We ran r²SCAN on monoclinic Ti2Te3 [No. 12] and found that its electrons per atom (filled shells, Ti 3d) is 2.9, its band centre from the Fermi level (filled shells, Ti 3d) is -1.97 eV, its electrons per atom (filled shells, Te 5s) is 1.8, its band centre from the Fermi level (filled shells, Te 5s) is -11.58 eV, its electrons per atom (filled shells, Te 5p) is 4.5 and its band centre from the Fermi level (filled shells, Te 5p) is -3.26 eV.
When orthorhombic MnFeB2 [No. 26] is calculated with r²SCAN, the elastic constant (C44) is 170 GPa, the elastic constant (C55) is 198 GPa and the elastic constant (C66) is 191 GPa.
When ZrB12 (Fm-3m) is measured, the volume is 7.82 Å³/atom (293 K, diffraction). We ran HSEsol on cubic ZrB12 [No. 225] and found that its volume is 8 Å³ per atom.
When tetragonal Mn2CoPd [No. 123] is calculated with r²SCAN, the colour CIELAB (L*) is 73, the colour CIELAB (a*) is 3, the colour CIELAB (b*) is -2 and the colour CIELAB (C*) is 4.
When Ga on Sn's site next to a vacancy of Sn in alpha-SnO [P4/nmm] is calculated with HSE, the binding energy (positive if they attract) (Ga_Sn(+1) + v_Sn(-2) → Ga_Sn–v_Sn(-1)) is 0.95 eV.
When orthorhombic BiCu3S3 [No. 19] is calculated with r²SCAN shifted to the HSE06 gap, the refractive index at long wavelengths is 3.04, the electronic permittivity is 9.24, the refractive index at 589 nm is 3.68, the birefringence at long wavelengths is 0.141, the birefringence at 589 nm is 0.284 and the onset of direct absorption at 1 per μm is 2.02 eV.
When half-Heusler YbPtSb is calculated with r²SCAN, the nearest neighbours (Pt–Sb) is 2.84 Å and the nearest neighbours (Yb–Pt) is 2.84 Å.
We ran r²SCAN on tetragonal HfNi4P2 [No. 136] and found that its mean linear thermal expansion (100 K) is 6.1 ppm/K, its mean linear thermal expansion (200 K) is 9.5 ppm/K, its mean linear thermal expansion (300 K) is 10.7 ppm/K, its mean linear thermal expansion (400 K) is 11.2 ppm/K, its mean linear thermal expansion (500 K) is 11.5 ppm/K and its mean linear thermal expansion (700 K) is 11.8 ppm/K.
We ran r²SCAN+rVV10 on Sr3PN [Pm-3m] and found that its gap slope with pressure is -45.2 meV/GPa, its calculated gap slope with log volume is 2.50 eV, its calculated least direct gap slope with log volume is 2.50 eV and its hydrostatic bulk modulus is 55.4 GPa.
When tetragonal LiAcOS [No. 129] is calculated with r²SCAN shifted to the HSE06 gap, the refractive index at 589 nm (across c) is 2.19 and the refractive index at 589 nm (along c) is 2.16.
When nitrogen at the tin position (NSn) in tetragonal Ta2RuPtSn2 [No. 122] is calculated with r²SCAN with HSE06 band edges, the zero phonon line (hole capture at charge -2) is 0.90 eV, the relaxation energy (hole capture at charge -2) is 0.10 eV, the emission peak if radiative (hole capture at charge -2) is 0.79 eV and the emission width at 300 K (hole capture at charge -2) is 0.17 eV.
We ran GGA-PBEsol on tetragonal Ca2Ir2AlSi [No. 99] and found that its bulk modulus is 74 GPa.
When La2Pt3AgAl4 [P-4m2] is calculated with r²SCAN, the mean Bader basin volume (La) is 21.6 Å³, the mean Bader basin volume (Pt) is 33.0 Å³, the mean Bader basin volume (Ag) is 23.3 Å³ and the mean Bader basin volume (Al) is 8.4 Å³.
When Y4BiTe3 [Cmmm] is calculated with r²SCAN+rVV10, the absorption of a small sphere in water (400 to 700 nm) is 14 μm²/μm³ and the absorption of a small sphere in water (700 to 1350 nm) is 23 μm²/μm³.
We ran r²SCAN on trigonal BaZn3(BO3)2F2 [No. 147] (remark: without LO-TO splitting) and found that its top optical phonon is 1248 cm⁻¹.
We ran a second structure type on O3-NaScO2 [R-3m] (type: chalcopyrite) and found that its change of volume to the chalcopyrite form is 30.9 % and its calculated change of the functional's gap to the chalcopyrite form is -0.22 eV.
We ran r²SCAN+U on tetragonal ZnMnO2 [No. 122] and found that its gap slope with pressure is 5.5 meV/GPa, its calculated gap slope with log volume is -0.74 eV, its calculated least direct gap slope with log volume is -0.74 eV, its log moment slope with log volume is 0.15 and its hydrostatic bulk modulus is 134 GPa.
When trigonal Mn2PdO6 [No. 162] (600 K) is calculated with r²SCAN+U+rVV10, the frequency below which heat is carried in 100 nm grains (50%) is 146 cm-1 and the frequency below which heat is carried in 100 nm grains (90%) is 313 cm-1.
When orthorhombic SrYSi3 [No. 63] is calculated with r²SCAN, the states at the Fermi level per eV per atom of its element (Sr 4d) is 0.50, the states at the Fermi level per eV per atom of its element (Y 4d) is 0.77 and the states at the Fermi level per eV per atom of its element (Si 3p) is 0.25.
When tetragonal Mg5AgIn4 [No. 123] is calculated with r²SCAN, the bulk modulus is 49 GPa.
We ran optB86b-vdW on triclinic NaRu11O44(BrO3) [No. 1] and found that its density is 3.44 g/cm³ and its energy above competing phases is 43 meV/atom.
We ran rev-vdW-DF2 on tetragonal ZrGa2Ge [No. 139] and found that its volume is 18 Å³ per atom.
As measured, SnS (orthorhombic (GeS-type, Pnma)) has a band gap of 1.16 eV (single crystal, 20 K, x-polarised optical absorption). We ran HSE on SnS [Cmc21] and found that its calculated band gap is 1.4 eV.
We ran r²SCAN on orthorhombic La4Te3 [No. 65] and found that its calculated band gap is 0.0 eV.